{"formula": "C17H18N2O", "sg": "P-1", "xc": "r2SCAN+rVV10", "field gradient Vzz (O) [×10²¹ V/m²]": -18.1, "field gradient's asymmetry (O)": 0.30, "quadrupole coupling size (O) [MHz]": 11.2, "highest NQR line (O) [MHz]": 3.30}
{"formula": "Cs2PtHg", "sg": "P-3m1", "xc": "DFT (r2SCAN)", "electrons per atom (filled shells, Cs 5p)": 6.0, "band centre from the Fermi level (filled shells, Cs 5p) [eV]": -10.43, "electrons per atom (filled shells, Pt 5d)": 9.5, "band centre from the Fermi level (filled shells, Pt 5d) [eV]": -2.10, "electrons per atom (filled shells, Hg 5d)": 9.9, "band centre from the Fermi level (filled shells, Hg 5d) [eV]": -7.60}
{"formula": "cubic Laves phase NbCo2", "case": "+3% [111] uniaxial strain", "xc": "HSE12s", "remark": "without LO-TO splitting", "top optical phonon [cm-1]": 423}
{"formula": "Ba1 Ge1", "sg": "I4_1/amd, #141", "xc": "DFT (r2SCAN)", "volume [Å³/atom]": 34, "experiment": "Ba1 Ge1 (Cmcm): volume = 32.45 Å³/atom (diffraction)"}
{"formula": "ZnAlBS4", "sg": "I-4", "xc": "DFT (r2SCAN)", "remark": "signs depend on the cell's orientation", "piezoelectric strain coefficient (d14) [pC/N]": -1.9, "piezoelectric strain coefficient (d15) [pC/N]": 0.1, "piezoelectric strain coefficient (d31) [pC/N]": 0.6, "piezoelectric strain coefficient (d36) [pC/N]": -4.2}
{"formula": "F3 Y1", "sg": "P-3c1, #165", "xc": "DFT (r2SCAN)", "vibrational free energy (50 K) [meV/atom]": 51, "vibrational free energy (100 K) [meV/atom]": 49, "vibrational free energy (200 K) [meV/atom]": 38, "vibrational free energy (298 K) [meV/atom]": 19, "vibrational free energy (600 K) [meV/atom]": -81, "vibrational free energy (1000 K) [meV/atom]": -270}
{"formula": "amorphous La18.18Hf18.18O63.64", "case": "substitutional Ru on the Hf site", "xc": "hybrid DFT (HSE06)", "remark": "this method missed its lab check; a learned potential made the glass", "standard deviation over sites of the vertical level above valence band (charge +2 to +1) [eV]": 0.42, "standard deviation over sites of the vertical level above valence band (charge +1 to 0) [eV]": 0.20, "standard deviation over sites of the vertical level above valence band (charge 0 to +1) [eV]": 0.22, "standard deviation over sites of the vertical level above valence band (charge 0 to -1) [eV]": 0.23, "standard deviation over sites of the vertical level above valence band (charge -1 to 0) [eV]": 0.37, "standard deviation over sites of the vertical level above valence band (charge -1 to -2) [eV]": 0.42}
{"formula": "Au4 Hf1 Sn4 Zr2", "sg": "I-42m, #121", "xc": "DFT (r2SCAN)", "field gradient's asymmetry (Hf)": 0.00, "field gradient Vzz (Zr) [×10²¹ V/m²]": -0.39, "field gradient's asymmetry (Zr)": 0.00}
{"formula": "Ba8 In2 Pd1", "sg": "C2/m, #12", "xc": "DFT (r2SCAN)", "energy of formation [eV/atom]": -0.3}
{"formula": "Ba1 Pd1 Rh1 Sn2", "sg": "I-4m2, #119", "xc": "DFT (r2SCAN)", "field gradient Vzz (Pd) [×10²¹ V/m²]": 3.25, "field gradient's asymmetry (Pd)": 0.00, "quadrupole coupling size (Pd) [MHz]": 51.9, "highest NQR line (Pd) [MHz]": 15.6, "field gradient Vzz (Sn) [×10²¹ V/m²]": 11.4, "field gradient's asymmetry (Sn)": 0.64}
{"formula": "Al1 Bi2 Nd1", "sg": "Cmcm, #63", "xc": "r2SCAN+rVV10", "density [g/cm³]": 8.34, "energy above competing phases [meV/atom]": 51, "states at Fermi level [per eV per atom]": 0.28}
{"formula": "cubic CdF2(111)/SiO2(110) [I-42d] heterointerface", "xc": "r2SCAN+rVV10 with HSE06 band edges", "valence offset (film less substrate) [eV]": -1.00, "conduction offset (film less substrate) [eV]": -3.60}
{"formula": "Pt7 Sn1", "sg": "Fm-3m, #225", "xc": "DFT-PBEsol", "bulk modulus [GPa]": 257}
{"formula": "Mg1 Pd5 Se1", "sg": "P4/mmm, #123", "case": "using the MgPd5Te cell parameters", "xc": "hybrid DFT (HSE06)", "computed band gap [eV]": 0.0}
{"formula": "O1 Pr1 Sb1 Zn1", "sg": "P4/nmm, #129", "case": "temperature: 300", "xc": "Boltzmann equation in the hybrid HSE06", "mean lattice thermal conductivity at 300 K by the Boltzmann equation in HSE06 [W/(m K)]": 3.43, "lattice thermal conductivity in its worst direction at 300 K by the Boltzmann equation in HSE06 [W/(m K)]": 1.87, "ratio of the best direction's lattice thermal conductivity to the worst's at 300 K by the Boltzmann equation in HSE06": 2.24, "mean width of the phonons, as a share of their frequency, at 300 K by the Boltzmann equation in HSE06 [%]": 2.50, "share of the lattice thermal conductivity that is tunnelling between modes at 300 K by the Boltzmann equation in HSE06 [%]": 4.00}
{"formula": "Ca2Ag4Ga3Al", "sg": "P-4m2", "xc": "DFT (r2SCAN)", "bulk modulus [GPa]": 70}